Calculations on monoclinic manganese titanium oxide MnTi₃O₈ [P2/m, No. 10] with r2SCAN+U yield a volume of 10 A^3/atom. Calculations on Ta4Ru2NiAl9 [P4mm] (-1.5% biaxial strain in the (001) plane) with PBEsol yield a volume of 15 A^3/atom. Calculations on monoclinic TiSnS₃Se [C2/m, No. 12] with r2SCAN yield a volume of 23 A^3/atom. With SevenNet-l3i5+D3(BJ) (machine-learned potential), we obtain for tetragonal calcium indium aluminum selenide CaInAlSe₄ [I4̄, No. 82] (+1% biaxial strain in the (100) plane) a volume of 28 A^3/atom. With r2SCAN, we obtain for Y4SbTe4 [I4/m] a volume of 33 A^3/atom. Calculations on KRhSe2 [R-3m] (-2% uniaxial strain along [0001]) with PET-OMAD-S (machine-learned potential) yield a volume of 22 A^3/atom. With rVV10, we obtain for rhombohedral magnesium nitride Mg₂N [R3̄m, No. 166] a volume of 16 A^3/atom. Experimentally, Sb2O5 (C2/c) has a volume of 11.37 Å³/atom (diffraction). Calculations on orthorhombic Sb₂O₅ (antimony pentoxide) [Cmmm, No. 65] with SevenNet-0 (machine-learned potential) yield a volume of 14 A^3/atom.